Computed values

a-Ta₂O₅ in contact with monolayer WSe₂ by r2SCAN with hybrid band edges (remark: a learned potential made the glass; this method failed its lab check) → electron barrier 0.277 eV, hole barrier 3.639 eV
monoclinic NaSbS2 in C2/c by optB88-vdW → calculated band gap 0.75 eV; vs experimental value: optical gap 1.73 eV (at room temperature, by diffuse reflectance, on a powder)